Calculated properties

In8IrSc2 (#123) was studied in a learned potential, harmonic, on a structure that the potential relaxed and DFT didn't, where its upper-to-lower edge frequency ratio of the lowest phonon band gap (machine-learning potential, 1 if no gap) equals 1, its vibrational zero-point energy calculated with a machine learning force field equals 22.3 meV atom⁻¹ and its vibrational entropy at 298 K from a machine-learning potential equals 452 J/(mol K).

Within a learned potential, harmonic, on a structure that the potential relaxed and DFT didn't, Ni4Ca3LiH12 (#229) (element: Li) is found to have an upper-to-lower edge frequency ratio of the lowest phonon band gap (machine-learning potential, 1 if no gap) of 2.06, a vibrational zero-point energy calculated with a machine learning force field of 124.9 meV atom⁻¹, a vibrational entropy at 298 K from a machine-learning potential of 250 J/(mol K), a lithium phonon band centre from a machine-learned interatomic potential of 188 1/cm and a MLIP-predicted per-axis RMS thermal displacement of Li atoms at 298 K of 0.183 angstrom.

Within PET-OMat, harmonic, on a structure that the potential relaxed and DFT didn't, CoGa2VTe6 (R-3m) is found to have an upper-to-lower edge frequency ratio of the lowest phonon band gap (machine-learning potential, 1 if no gap) of 1.07, a vibrational zero-point energy calculated with a machine learning force field of 23.1 meV atom⁻¹ and a vibrational entropy at 298 K from a machine-learning potential of 422 J/(mol K).

Within PET-OMat, harmonic, on a structure that the potential relaxed and DFT didn't, FeGeS2 (#21) is found to have an upper-to-lower edge frequency ratio of the lowest phonon band gap (machine-learning potential, 1 if no gap) of 1.05, a vibrational zero-point energy calculated with a machine learning force field of 36.1 meV atom⁻¹ and a vibrational entropy at 298 K from a machine-learning potential of 125.6 J/(mol K).

Within a learned potential, harmonic, on a structure that the potential relaxed and DFT didn't, MoSc (#129) is found to have an upper-to-lower edge frequency ratio of the lowest phonon band gap (machine-learning potential, 1 if no gap) of 1, a vibrational zero-point energy calculated with a machine learning force field of 35.7 meV atom⁻¹ and a vibrational entropy at 298 K from a machine-learning potential of 58.0 J/(mol K).

Ta2HfZnO8 (#15) was studied in a learned potential, harmonic, on a structure that the potential relaxed and DFT didn't, where its upper-to-lower edge frequency ratio of the lowest phonon band gap (machine-learning potential, 1 if no gap) equals 1, its vibrational zero-point energy calculated with a machine learning force field equals 69.1 meV atom⁻¹ and its vibrational entropy at 298 K from a machine-learning potential equals 233 J/(mol K).

Within PET-MAD, harmonic, on a structure that the potential relaxed and DFT didn't, In2HfO5 (Cmcm) is found to have an upper-to-lower edge frequency ratio of the lowest phonon band gap (machine-learning potential, 1 if no gap) of 1, a vibrational zero-point energy calculated with a machine learning force field of 61.9 meV atom⁻¹ and a vibrational entropy at 298 K from a machine-learning potential of 172.8 J/(mol K).

Sc3C4 (#83) was studied in a learned potential, harmonic, on a structure that the potential relaxed and DFT didn't, where its upper-to-lower edge frequency ratio of the lowest phonon band gap (machine-learning potential, 1 if no gap) equals 1.03, its vibrational zero-point energy calculated with a machine learning force field equals 82.5 meV atom⁻¹ and its vibrational entropy at 298 K from a machine-learning potential equals 112.0 J/(mol K).

Within PET-MAD, harmonic, on a structure that the potential relaxed and DFT didn't, Pt2Ir3P2 (#166) is found to have an upper-to-lower edge frequency ratio of the lowest phonon band gap (machine-learning potential, 1 if no gap) of 1.47, a vibrational zero-point energy calculated with a machine learning force field of 35.9 meV atom⁻¹ and a vibrational entropy at 298 K from a machine-learning potential of 221.2 J/(mol K).

Within a learned potential, harmonic, on a structure that the potential relaxed and DFT didn't, RbAuPb2 (Cmcm) (element: Au) is found to have an upper-to-lower edge frequency ratio of the lowest phonon band gap (machine-learning potential, 1 if no gap) of 1, a vibrational zero-point energy calculated with a machine learning force field of 13.2 meV atom⁻¹, a vibrational entropy at 298 K from a machine-learning potential of 216.8 J/(mol K), a gold phonon band centre from a machine-learned interatomic potential of 70 1/cm and a MLIP-predicted per-axis RMS thermal displacement of Au atoms at 298 K of 0.137 angstrom.

Within PET-MAD, harmonic, on a structure that the potential relaxed and DFT didn't, GeMoO5 (#2) is found to have an upper-to-lower edge frequency ratio of the lowest phonon band gap (machine-learning potential, 1 if no gap) of 1, a vibrational zero-point energy calculated with a machine learning force field of 77.2 meV atom⁻¹ and a vibrational entropy at 298 K from a machine-learning potential of 116.2 J/(mol K).

Si2Se3 (C2/m) was studied in PET-MAD, harmonic, on a structure that the potential relaxed and DFT didn't, where its upper-to-lower edge frequency ratio of the lowest phonon band gap (machine-learning potential, 1 if no gap) equals 1.41, its vibrational zero-point energy calculated with a machine learning force field equals 41.7 meV atom⁻¹ and its vibrational entropy at 298 K from a machine-learning potential equals 160.5 J/(mol K).

Within PET-MAD, harmonic, on a structure that the potential relaxed and DFT didn't, TiGaBa3N4 (#15) is found to have an upper-to-lower edge frequency ratio of the lowest phonon band gap (machine-learning potential, 1 if no gap) of 1.06, a vibrational zero-point energy calculated with a machine learning force field of 49.9 meV atom⁻¹ and a vibrational entropy at 298 K from a machine-learning potential of 256.5 J/(mol K).

Y2Ba3P4 (#11) was studied in PET-MAD, harmonic, on a structure that the potential relaxed and DFT didn't, where its upper-to-lower edge frequency ratio of the lowest phonon band gap (machine-learning potential, 1 if no gap) equals 1.07, its vibrational zero-point energy calculated with a machine learning force field equals 27.9 meV atom⁻¹ and its vibrational entropy at 298 K from a machine-learning potential equals 335.7 J/(mol K).

Cu3GaO6 (C2/m) was studied in PET-MAD, harmonic, on a structure that the potential relaxed and DFT didn't, where its upper-to-lower edge frequency ratio of the lowest phonon band gap (machine-learning potential, 1 if no gap) equals 1.02, its vibrational zero-point energy calculated with a machine learning force field equals 70.5 meV atom⁻¹ and its vibrational entropy at 298 K from a machine-learning potential equals 179 J/(mol K).

Hf3CaN4 (#65) was studied in a learned potential, harmonic, on a structure that the potential relaxed and DFT didn't, where its upper-to-lower edge frequency ratio of the lowest phonon band gap (machine-learning potential, 1 if no gap) equals 1.07, its vibrational zero-point energy calculated with a machine learning force field equals 63.4 meV atom⁻¹ and its vibrational entropy at 298 K from a machine-learning potential equals 160.0 J/(mol K).

SnSr3O4 (#160) was studied in PET-MAD, harmonic, on a structure that the potential relaxed and DFT didn't, where its upper-to-lower edge frequency ratio of the lowest phonon band gap (machine-learning potential, 1 if no gap) equals 1.11, its vibrational zero-point energy calculated with a machine learning force field equals 41.6 meV atom⁻¹ and its vibrational entropy at 298 K from a machine-learning potential equals 228.8 J/(mol K).

Within PET-OMat, harmonic, on a structure that the potential relaxed and DFT didn't, RuInNiLaO6 (#2) is found to have an upper-to-lower edge frequency ratio of the lowest phonon band gap (machine-learning potential, 1 if no gap) of 1.03, a vibrational zero-point energy calculated with a machine learning force field of 55.7 meV atom⁻¹ and a vibrational entropy at 298 K from a machine-learning potential of 229 J/(mol K).

Within PET-OMat, harmonic, on a structure that the potential relaxed and DFT didn't, In2MoO5 (Pnma) is found to have an upper-to-lower edge frequency ratio of the lowest phonon band gap (machine-learning potential, 1 if no gap) of 1.06, a vibrational zero-point energy calculated with a machine learning force field of 57.7 meV atom⁻¹ and a vibrational entropy at 298 K from a machine-learning potential of 182.4 J/(mol K).

Within a learned potential, harmonic, on a structure that the potential relaxed and DFT didn't, Cd7Ag4La (#88) (element: La) is found to have an upper-to-lower edge frequency ratio of the lowest phonon band gap (machine-learning potential, 1 if no gap) of 1, a vibrational zero-point energy calculated with a machine learning force field of 18.3 meV atom⁻¹, a vibrational entropy at 298 K from a machine-learning potential of 556 J/(mol K), a lanthanum phonon band centre from a machine-learned interatomic potential of 74 1/cm and a MLIP-predicted per-axis RMS thermal displacement of La atoms at 298 K of 0.113 angstrom.

Al4Ta2C5 (#166) was studied in a learned potential, harmonic, on a structure that the potential relaxed and DFT didn't, where its upper-to-lower edge frequency ratio of the lowest phonon band gap (machine-learning potential, 1 if no gap) equals 1.04, its vibrational zero-point energy calculated with a machine learning force field equals 83.5 meV atom⁻¹ and its vibrational entropy at 298 K from a machine-learning potential equals 168 J/(mol K).

CoMn3Sb5 (#36) was studied in PET-OMat, harmonic, on a structure that the potential relaxed and DFT didn't, where its upper-to-lower edge frequency ratio of the lowest phonon band gap (machine-learning potential, 1 if no gap) equals 1, its vibrational zero-point energy calculated with a machine learning force field equals 26.3 meV atom⁻¹ and its vibrational entropy at 298 K from a machine-learning potential equals 337.5 J/(mol K).

Within a learned potential, harmonic, on a structure that the potential relaxed and DFT didn't, VDy2O5 (#62) is found to have an upper-to-lower edge frequency ratio of the lowest phonon band gap (machine-learning potential, 1 if no gap) of 1.03, a vibrational zero-point energy calculated with a machine learning force field of 64.9 meV atom⁻¹ and a vibrational entropy at 298 K from a machine-learning potential of 160.8 J/(mol K).

Within a learned potential, harmonic, on a structure that the potential relaxed and DFT didn't, MAX-phase GaTi2N (element: Ga) is found to have an upper-to-lower edge frequency ratio of the lowest phonon band gap (machine-learning potential, 1 if no gap) of 1.05, a vibrational zero-point energy calculated with a machine learning force field of 59.9 meV atom⁻¹, a vibrational entropy at 298 K from a machine-learning potential of 82.8 J/(mol K), a gallium phonon band centre from a machine-learned interatomic potential of 150 1/cm and a MLIP-predicted per-axis RMS thermal displacement of Ga atoms at 298 K of 0.080 angstrom.

Within PET-MAD, harmonic, on a structure that the potential relaxed and DFT didn't, Al2Au5SrAs (#59) is found to have an upper-to-lower edge frequency ratio of the lowest phonon band gap (machine-learning potential, 1 if no gap) of 1.09, a vibrational zero-point energy calculated with a machine learning force field of 21.9 meV atom⁻¹ and a vibrational entropy at 298 K from a machine-learning potential of 407.7 J/(mol K).

Within PET-OMat, harmonic, on a structure that the potential relaxed and DFT didn't, GdZrO4 (C2/m) is found to have an upper-to-lower edge frequency ratio of the lowest phonon band gap (machine-learning potential, 1 if no gap) of 1.28, a vibrational zero-point energy calculated with a machine learning force field of 61.6 meV atom⁻¹ and a vibrational entropy at 298 K from a machine-learning potential of 124.8 J/(mol K).

Within a learned potential, harmonic, on a structure that the potential relaxed and DFT didn't, NbKS5 (#14) is found to have an upper-to-lower edge frequency ratio of the lowest phonon band gap (machine-learning potential, 1 if no gap) of 1.1, a vibrational zero-point energy calculated with a machine learning force field of 42.6 meV atom⁻¹ and a vibrational entropy at 298 K from a machine-learning potential of 201.6 J/(mol K).

Within PET-OMat, harmonic, on a structure that the potential relaxed and DFT didn't, Ir2CaO5 (#58) is found to have an upper-to-lower edge frequency ratio of the lowest phonon band gap (machine-learning potential, 1 if no gap) of 1.02, a vibrational zero-point energy calculated with a machine learning force field of 69.7 meV atom⁻¹ and a vibrational entropy at 298 K from a machine-learning potential of 144.8 J/(mol K).

AuSi7P16O56 (#2) was studied in a learned potential, harmonic, on a structure that the potential relaxed and DFT didn't, where its upper-to-lower edge frequency ratio of the lowest phonon band gap (machine-learning potential, 1 if no gap) equals 1.25, its vibrational zero-point energy calculated with a machine learning force field equals 109.4 meV atom⁻¹ and its vibrational entropy at 298 K from a machine-learning potential equals 952 J/(mol K).

Re2Sc3GeSi3 (#62) (element: Ge) was studied in a learned potential, harmonic, on a structure that the potential relaxed and DFT didn't, where its upper-to-lower edge frequency ratio of the lowest phonon band gap (machine-learning potential, 1 if no gap) equals 1, its vibrational zero-point energy calculated with a machine learning force field equals 44.4 meV atom⁻¹, its vibrational entropy at 298 K from a machine-learning potential equals 234.0 J/(mol K), its germanium phonon band centre from a machine-learned interatomic potential equals 208 1/cm and its MLIP-predicted per-axis RMS thermal displacement of Ge atoms at 298 K equals 0.067 angstrom.

Within a learned potential, harmonic, on a structure that the potential relaxed and DFT didn't, TlI (Fm-3m) is found to have an upper-to-lower edge frequency ratio of the lowest phonon band gap (machine-learning potential, 1 if no gap) of 1, a vibrational zero-point energy calculated with a machine learning force field of 9.1 meV atom⁻¹ and a vibrational entropy at 298 K from a machine-learning potential of 127.2 J/(mol K). Experiment gives TlI (Cmcm) a standard entropy of 128 J/(mol K) (298.15 K, evaluated compilation).

Within PET-OMat, harmonic, on a structure that the potential relaxed and DFT didn't, BaYNiO4 (Pnma) is found to have an upper-to-lower edge frequency ratio of the lowest phonon band gap (machine-learning potential, 1 if no gap) of 1.08, a vibrational zero-point energy calculated with a machine learning force field of 48.8 meV atom⁻¹ and a vibrational entropy at 298 K from a machine-learning potential of 172.2 J/(mol K).